Simulation summary

| Crystal | Space group | System | Functional | Remark | Result |
|---|---|---|---|---|---|
| orthorhombic BaY$_{2}$ZnO$_{5}$ | Pnma, no. 62 | - | r²SCAN | - | mean Bader charge (Ba) 1.54 e; mean Bader charge (Y) 2.19 e; mean Bader charge (Zn) 1.23 e; mean Bader charge (O) -1.43 e |
| hexagonal zirconium monoxide | - | - | r²SCAN | - | elastic constant (C11) 361 GPa; elastic constant (C12) 110 GPa; elastic constant (C13) 144 GPa; elastic constant (C33) 383 GPa; elastic constant (C44) 139 GPa |
| SrLu2O4 | Pnma | site: Sr | PBEsol ΔSCF, scaled to measurement | - | estimated energy of Ce³⁺'s lowest 4f-5d absorption 2.93 eV |
| vaterite-type yttrium borate | C2/c, no. 15 | p-type transport | r2SCAN+SOC | - | Seebeck coefficient at 300 K (doping 1e+18 per cm³) 742 μV/K; Seebeck coefficient at 300 K (doping 1e+19 per cm³) 543 μV/K; Seebeck coefficient at 300 K (doping 1e+20 per cm³) 345 μV/K; Seebeck coefficient at 300 K (doping 1e+21 per cm³) 149 μV/K |
| monoclinic Ti$_{2}$V$_{2}$O$_{7}$ | C2/m, no. 12 | - | r2SCAN+U | - | electrons per atom (filled shells, Ti 3d) 2.0; band centre from the valence band top (filled shells, Ti 3d) -4.77 eV; electrons per atom (filled shells, V 3d) 3.1; band centre from the valence band top (filled shells, V 3d) -2.31 eV; electrons per atom (filled shells, O 2p) 4.9; band centre from the valence band top (filled shells, O 2p) -4.16 eV |
| orthorhombic Ta$_{3}$Nb$_{2}$Al | Cmmm, no. 65 | - | r²SCAN | - | volume 18 Å³/atom |
| cubic NbMnRuIr | F$\bar{4}$3m, no. 216 | (111) in-plane biaxial strain of +0.5% | PET-OMat-S (machine-learned potential) | - | volume 15 Å³/atom |
| monoclinic IGZO | P2/m, no. 10 | nearest-neighbor N$_\text{O}$–Zn$_\text{Ga}$ pair, alloy with ordered site occupancy | HSE06 | N_O–Zn_Ga(+3) may not be converged; N_O(+4) may not be converged | binding energy (positive if they attract) (N_O(+4) + Zn_Ga(-1) → N_O–Zn_Ga(+3)) 1.73 eV |
| tetragonal Sc$_{3}$PdAg$_{2}$ | P4/mmm, no. 123 | - | r²SCAN | - | elastic constant (C11) 131 GPa; elastic constant (C12) 85.2 GPa; elastic constant (C13) 80.9 GPa; elastic constant (C33) 128 GPa; elastic constant (C44) 41.4 GPa; elastic constant (C66) 41.5 GPa |
| orthorhombic Sc$_{2}$IrPdIn$_{4}$ | Amm2, no. 38 | - | r²SCAN | - | field gradient Vzz (Pd) 2.19 ×10²¹ V/m²; field gradient's asymmetry (Pd) 0.05; quadrupole coupling size (Pd) 35.0 MHz; highest NQR line (Pd) 10.5 MHz |
| trigonal TaVCSe$_{2}$ | P3m1, no. 156 | - | rVV10 | without LO-TO splitting | highest zone-center phonon 560 cm-1 |
| orthorhombic Cs$_{3}$AuF$_{2}$ | Pmc2$_{1}$, no. 26 | - | r2SCAN+rVV10 | - | electron density of states mass 1.1 m_e; effective density of conduction states at 300 K 2.9e+19 per cm³; distance to the next conduction band 0.48 eV; hole mass 1.1 m_e; hole density of states mass 2.1 m_e; effective density of valence states at 300 K 7.6e+19 per cm³ |
| rhombohedral Na$_{2}$SrMnCl$_{6}$ | R3, no. 146 | - | r2SCAN+U+rVV10 | - | energy above hull 46 meV/atom; density 2.63 g/cm³ |
| trigonal YAuTe$_{2}$ | P$\bar{3}$m1, no. 164 | - | GGA-PBEsol | without LO-TO splitting | highest zone-center phonon 165 cm-1 |
| tetragonal RuIn$_{3}$ | P4$_{2}$/mnm, no. 136 | - | r²SCAN | - | mean on site force constant (Ru) 216 N/m; mean on site force constant (In) 108 N/m |
| orthorhombic Li$_{2}$HgSiS$_{2}$Se$_{2}$ | Ama2, no. 40 | - | LDA | doubtful: it includes the strain energy of another functional's geometry | formation energy -0.8 eV/atom |